Computed values

With rVV10, we obtain for ordered HfSe$_{1.5}$Te$_{0.5}$ (P3m1) a calculated energy band gap of 0.00 eV.
With HSE06, we obtain for cadmium thioaluminate (P-42m) (keeping the MgAl$_{2}$S$_{4}$ lattice) a calculated energy band gap of 3.65 eV. As measured, unstrained CdAl2S4 (I-4) has a band gap of 3.82 eV (single crystal, 295 K, transmittance and reflectance).
Calculations on Ba$_{2}$PCl (R-3m) with WC yield a calculated energy band gap of 1.04 eV.
With r²SCAN+rVV10, we obtain for Cs2GaAlSe4 (C2) a calculated energy band gap of 3.10 eV.
With r²SCANh, we obtain for C40 tantalum digermanide a calculated energy band gap of 0.00 eV. In the lab, it shows a band gap of 0 eV (C40, a metal, no gap).
Calculations on NiSiF₆·6H₂O (R-3) with r²SCAN+U+rVV10 yield a calculated energy band gap of 5.37 eV.
Calculations on NaI (Fm-3m) with r²SCAN+rVV10 yield a calculated energy band gap of 4.46 eV. When it is measured, the band gap is 5.9 eV (rock salt, mostly low-temperature values).
With r2SCAN, we obtain for Zn$_{2}$AuCu$_{2}$Ni$_{2}$ (C2/m) a calculated energy band gap of 0.00 eV.
With r²SCAN+D3(BJ), we obtain for CuTiB (Cmcm) (-2.25% biaxial strain parallel to (001), zero out-of-plane strain) a calculated energy band gap of 0.00 eV.
Calculations on AgPuO$_{5}$P (C2/c) with HSE06 yield a calculated energy band gap of 2.68 eV.
With r2SCAN, we obtain for Ti3ZnGa4 (Pmna) a calculated energy band gap of 0.00 eV.
With HSE06, we obtain for Co2RuInN (P4/mmm) a calculated energy band gap of 0.00 eV.
With HSE06, we obtain for K<sub>2</sub>TiCl<sub>4</sub>F (P4/mmm) a calculated energy band gap of 2.95 eV.
With HSE06, we obtain for alphaII-vanadyl phosphate a calculated energy band gap of 3.65 eV.
Calculations on Pt$_{2}$Zr (Immm) with PBEsol yield a calculated energy band gap of 0.00 eV.
With r2SCAN, we obtain for MgAgAs-type PtTiGe (ε_[111] = +1%, uniaxial) a calculated energy band gap of 1.06 eV.
Calculations on Mg4Se3S (P-43m) with HSE06 yield a calculated energy band gap of 3.74 eV.
With r2SCAN, we obtain for Sn$_{3}$Zn$_{2}$Ba (P6/mmm) a calculated energy band gap of 0.00 eV.
With HSE03, we obtain for Ga$_{3}$As$_{2}$Sb (Cmc2$_{1}$) a calculated energy band gap of 0.68 eV.
With HSE06, we obtain for Cs$_{2}$TeOF$_{4}$ (Cmcm) a calculated energy band gap of 6.70 eV.
With DD-RSH-CAM with spin-orbit coupling, we obtain for TaGaZn$_{2}$N$_{4}$ (Pmn2$_{1}$) a calculated energy band gap of 4.25 eV.
With HSE06, we obtain for Sn(PF6)F (P1) a calculated energy band gap of 6.24 eV.
With PBEsol, we obtain for InN (P-6m2) a calculated energy band gap of 0.00 eV. When InN (wurtzite, P63mc) is measured, the band gap is 0.7 eV (298 K, approximate).
Calculations on rock-salt hafnium nitride (+2.4% strain along [111], no Poisson relaxation) with LAK yield a calculated energy band gap of 0.00 eV. When unstrained HfN (Fm-3m) is measured, the band gap is 0 eV (a metal, no gap).